Calculated properties

monoclinic GdMoN$_{3}$ [C2/c] by r2SCAN meta-GGA → isochoric heat capacity C$_{V}$ at T = 50 K 19.0 J/(mol K), isochoric heat capacity C$_{V}$ at T = 100 K 43.5 J/(mol K), isochoric heat capacity C$_{V}$ at T = 200 K 75.0 J/(mol K), isochoric heat capacity C$_{V}$ at T = 298 K 92.5 J/(mol K), isochoric heat capacity C$_{V}$ at T = 600 K 113.5 J/(mol K), isochoric heat capacity C$_{V}$ at T = 1000 K 120.5 J/(mol K)
trigonal NiTi$_{3}$S$_{6}$ [P-31c] by r2SCAN meta-GGA → isochoric heat capacity C$_{V}$ at T = 50 K 35 J/(mol K), isochoric heat capacity C$_{V}$ at T = 100 K 112 J/(mol K), isochoric heat capacity C$_{V}$ at T = 200 K 195 J/(mol K), isochoric heat capacity C$_{V}$ at T = 298 K 222 J/(mol K), isochoric heat capacity C$_{V}$ at T = 600 K 242 J/(mol K), isochoric heat capacity C$_{V}$ at T = 1000 K 247 J/(mol K)
monoclinic Cu$_{2}$Ga$_{2}$Te$_{3}$S [C2] by r2SCAN+rVV10 → vibrational entropy at 50 K 43.2 J/(mol K), vibrational entropy at 100 K 115.2 J/(mol K), vibrational entropy at 200 K 224.8 J/(mol K), vibrational entropy at 298 K 298.4 J/(mol K), vibrational entropy at 600 K 433.6 J/(mol K), vibrational entropy at 1000 K 534.4 J/(mol K)
Ni3Au [P63/mmc], on the lattice of Ni3In by PBEsol+DMFT → coefficient of the T-linear term in the electronic heat capacity 110.00 mJ/(mol K²)
GeTeSe glass (atomic ratio Ge:Te:Se = 49:29:22) by r2SCAN+rVV10 (remark: a learned potential made the glass) → S$_{vib}$ at T = 300 K 5.17 k_B per atom, energy of zero-point motion 23.3 meV/atom
rhombohedral Zr$_{2}$CBi [R3m] by r2SCAN meta-GGA → energy above the ground-state hull 26 meV/atom, atomisation energy per atom 6.06 eV atom⁻¹, D(E$_{F}$) 0.42 per eV per atom, bare electronic specific heat coefficient γ 4.00 mJ/(mol K²), mass density 8.92 g cm⁻³, E$_{form}$ (SOC) -0.721 eV atom⁻¹
monoclinic Nb$_{2}$SnReSe$_{8}$ [Cm], under uniaxial strain of +1.5% in the [010] direction by PBEsol+DMFT → coefficient of the T-linear term in the electronic heat capacity 13.34 mJ/(mol K²)
cubic SrLaAuSn [F-43m] by r2SCAN meta-GGA → energy above the ground-state hull 51 meV/atom, atomisation energy per atom 3.93 eV atom⁻¹, D(E$_{F}$) 0.04 per eV per atom, bare electronic specific heat coefficient γ 0.40 mJ/(mol K²), mass density 7.53 g cm⁻³, E$_{form}$ (SOC) -0.819 eV atom⁻¹
rhombohedral Sc$_{4}$Pd$_{3}$Ge [R-3m] by r2SCAN meta-GGA → energy above the ground-state hull 42 meV/atom, atomisation energy per atom 4.91 eV atom⁻¹, D(E$_{F}$) 0.64 per eV per atom, bare electronic specific heat coefficient γ 12.08 mJ/(mol K²), mass density 6.56 g cm⁻³
orthorhombic CoPtSi$_{2}$ [Pmc2$_{1}$] by PBEsol+DMFT → coefficient of the T-linear term in the electronic heat capacity 2.632 mJ/(mol K²)
triclinic In$_{2}$TiSe$_{5}$ [P-1] by a learned potential, harmonic, on a structure that the potential relaxed and DFT didn't → upper edge divided by lower edge of the lowest-frequency gap in the phonon spectrum computed with a machine-learning force field (1 without a gap) 1, E$_{ZP}$ (ML potential) 26.0 meV/atom, vibrational contribution to the entropy at T = 298 K (ML potential) 316.0 J/(mol K)
monoclinic lanthanum hafnium oxide (La2Hf2O7) [C2/m] by r2SCAN meta-GGA → min. optical phonon freq. at Γ (imag. as negative) 77.04 cm-1, average linear CTE at 300 K 0.737 ppm/K, mean Gruneisen parameter ⟨γ⟩ (300 K) 0.119, heat capacity at constant pressure (300 K) 221.3 J/(mol K), S(298.15 K) 265.0 J/(mol K) [experimental value: La2Hf2O7 (Fd-3m): linear thermal expansion coefficient = 8.76 10⁻⁶/K, heat capacity = 229.4 J/(mol K) (298.15 K, adiabatic calorimetry), standard entropy = 246.9 J/(mol K) (298.15 K, adiabatic calorimetry)]